Simulation summary

r²SCAN+D4 run on α-LiAlO2 in R-3m, -4.5% uniaxial strain along [0001], other dimensions held finished: theoretical lowest direct band-gap energy E_dir = 7.696 eV
PBEsol run on anatase-type ZrO₂ finished: theoretical lowest direct band-gap energy E_dir = 4.103 eV [experimental value: ZrO2 (monoclinic, P21/c): smallest direct gap 5.3 eV (electron energy loss spectroscopy)]